Computed values

formula	space group	system	functional	result	experiment
Cu2MgSiS4	Pmn21	-	HSE	calculated minimum vertical gap between the valence and conduction bands 3.09 eV	band gap 3.2 eV (orthorhombic)
hafnium(IV) nitride (Hf₃N₄)	R3̄m	-	HSE	calculated minimum vertical gap between the valence and conduction bands 2.68 eV; calculated band-gap energy (incl. SOC) 2.33 eV	Hf3N4 (cubic (c-Hf3N4), I-43d): band gap 1.8 eV
wurtzite lithium bromide	P6₃mc	-	r²SCAN	calculated minimum vertical gap between the valence and conduction bands 5.64 eV	LiBr (Fm-3m): band gap 7.6 eV
N₂H₈P₂O₆F₂	C2/c	-	HSE	calculated minimum vertical gap between the valence and conduction bands 7.81 eV; calculated band-gap energy (incl. SOC) 7.72 eV	-
MnCoLi₃O₅	C2/m	-	r2SCAN+U	calculated minimum vertical gap between the valence and conduction bands 2.47 eV	-
Na₂YWO₈P	Ibca	-	r²SCAN	calculated minimum vertical gap between the valence and conduction bands 5.38 eV; calculated band-gap energy (incl. SOC) 5.35 eV	-
B1 calcium oxide	-	r2SCAN-optimized structure	an optimally tuned hybrid	calculated minimum vertical gap between the valence and conduction bands 6.80 eV	smallest direct gap 6.88 eV (NaCl structure, 2 K, at X)
scheelite-type BaWO4	I41/a	-	B3LYP	calculated minimum vertical gap between the valence and conduction bands 6.65 eV	-
Ag(NH3)Br	P21/m	-	HSE	calculated minimum vertical gap between the valence and conduction bands 3.78 eV; calculated band-gap energy (incl. SOC) 3.56 eV	-
K₆OTe₂	P3̄m1	-	HSE	calculated minimum vertical gap between the valence and conduction bands 2.65 eV; calculated band-gap energy (incl. SOC) 2.49 eV; calculated SOC-corrected minimum direct gap 2.49 eV	-
Ba4Pd3ThO12	R-3m	-	HSE	calculated minimum vertical gap between the valence and conduction bands 3.61 eV; calculated band-gap energy (incl. SOC) 3.51 eV; calculated SOC-corrected minimum direct gap 3.58 eV	-
PaEuO₄	R3̄m	-	HSE	calculated minimum vertical gap between the valence and conduction bands 3.84 eV	-